{"compound": "SrPd", "space_group": "Cmcm, No. 63", "method": "PET-OMAD-S (machine-learned potential)", "cell volume per atom [Å^3/atom]": 26.2}
{"compound": "fcc Ti", "experiment": "Ti (P63/mmc): volume = 17.66 Å³/atom (diffraction)", "method": "PBE", "cell volume per atom [Å^3/atom]": 17.3}